Simulation summary

AlGa$_2$Ag$_3$Se$_6$ (I$\bar{4}$) by r2SCAN -> powder d 28.0 pm/V, largest d with pump and harmonic polarised alike 38.3 pm/V, Miller ratio 0.122 pm/V
BiPb$_2$Te$_4$ (R$\bar{3}$m) by r2SCAN+rVV10 -> formation energy -0.30 eV per atom
VBeKTe$_3$ (P2$_1$/m) by r2SCAN+rVV10 -> energy above hull 21 meV/atom, cohesive energy 3.58 eV/atom, density 4.71 g/cm³, formation energy with spin-orbit coupling -0.692 eV/atom
C$_{13}$H$_{16}$N$_6$O (P$\bar{1}$) by r2SCAN+rVV10 shifted to the HSE06 gap -> onset of direct absorption at 1 per μm 4.26 eV, computed onset above band gap 0.13 eV, onset of direct absorption at 10 per μm 4.29 eV, direct absorption at 589 nm 0.00 per μm, efficiency of an ideal solar cell 0.5 μm thick by direct absorption 0.0 %
scheelite-type PbWO4 (I41/a) by PBE -> isotropic shear modulus 23.1 GPa, isotropic Young's modulus 62.0 GPa, isotropic Poisson's ratio 0.342, elastic constant C11 99.8 GPa, elastic constant C12 58.2 GPa, elastic constant C13 47.8 GPa
CsVI3 (P63/mmc) by B3LYP (remark: not the ground state) -> computed band gap 3.70 eV
C16H24N6O8 (P-1) by r2SCAN + spin-orbit coupling -> valence spin splitting 0.00 meV, valence spin splitting coefficient α 0.00 eV Å, conduction spin splitting 0.00 meV, conduction spin splitting coefficient α 0.00 eV Å
V (110) coating on Ti-terminated Ti$_2$AlN (0001) by r2SCAN+rVV10 -> work of separation 5.04 J/m², work of adhesion (at most twice the metal's surface energy) 5.04 J/m², contact angle 43.7 degrees, spacing 2.33 Å
Y$_{13}$Gd$_3$O$_{24}$ (P1) by r2SCAN -> nearest neighbours (Y–O) 2.25 Å, nearest neighbours (Gd–O) 2.27 Å
Zn$_2$Pd$_5$Mg (I4/mmm) by r2SCAN -> formation energy -0.58 eV per atom
NpCa$_2$RbBr$_8$ (P2/m) by r2SCAN+rVV10 -> formation energy -2.07 eV per atom
Cu$_3$PSe$_3$S (Cm), holes by r2SCAN + spin-orbit coupling (remark: The undoped crystal's own electrons and holes change the coefficient by 10 μV/K or more up to 10¹⁹ per cm³ at 600 K and up to 10²⁰ at 900 K, and the second set's often at heavier doping and lower temperature too. Those values, of which some even have their sign reversed, hang on the gap, and on giving electrons and holes the same relaxation time. r2SCAN usually makes a gap too narrow. HSE06 gives these bands a gap of 1.10 eV) -> highest power factor over relaxation time (with a coefficient of at least 100 microvolt per K, 300 K) 18 ×10¹⁰ W/(m K² s)
AgBiMo2O8 (I-4) by r2SCAN -> refractive indices for light polarised (across c) 2.383, refractive indices for light polarised (along c) 2.275
C$_{11}$H$_{24}$BrNO$_2$ (P$\bar{1}$) by r2SCAN+rVV10 shifted to the HSE06 gap -> refractive index at long wavelengths 1.60, electronic permittivity 2.55, refractive index at 589 nm 1.61, birefringence at long wavelengths 0.037, birefringence at 589 nm 0.038, Abbe number 56
As2S0.312Se2.688 (P21/c), random alloy by r2SCAN+rVV10 -> volume 25.9 Å³ per atom
Rh$_3$As$_2$ (P2$_1$/m) by r2SCAN -> resistivity times mean free path along worst axis 28.4 ×10⁻¹⁶ Ω m²
1T-NiLi$_2$O$_2$, (0001) facet, d$_{slab}$ = 4.9 Å by PBEsol -> largest spin moment on one atom 1.506 μB
RhFe$_6$V (P4/mmm) by r2SCAN -> resistivity times mean free path along worst axis 13.6 ×10⁻¹⁶ Ω m², spin polarisation of current 24 %
P42/mnm ZnF2(100) on P2/c MgWO4(010), fit 2 by r2SCAN+rVV10 -> work of separation 0.778 J/m², shortest distance across 1.97 Å, interface dipole 0.676 eV
Al$_2$GaGe (R3m) by r2SCAN -> colour CIELAB (L*) 85, colour CIELAB (a*) 5, colour CIELAB (b*) 2, colour CIELAB (C*) 5
BiSnPd$_6$ (P4/mmm) by r2SCAN -> states at the Fermi level per eV per atom of its element (Pd 4d) 0.27, states at the Fermi level per eV per atom of its element (Sn 5s) 0.026, states at the Fermi level per eV per atom of its element (Sn 5p) 0.35, states at the Fermi level per eV per atom of its element (Bi 6s) 0.041, states at the Fermi level per eV per atom of its element (Bi 6p) 0.66
TlFr$_3$As$_2$ (Ibam) by r2SCAN+rVV10 -> band centre from the valence band top (filled shells, As 4p) -0.98 eV
palmierite-type Nb$_2$Ba$_3$O$_8$ by r2SCAN -> volume 17.4 Å³ per atom [experiment: volume = 17.29 Å³/atom (diffraction)]
ordered AgBr$_{0.5}$I$_{0.5}$, nanosheet, two stacked monolayers, same orientation, iodine over hollow sites by HSE06@PBE (remark: doubtful) -> ionization potential 6.78 eV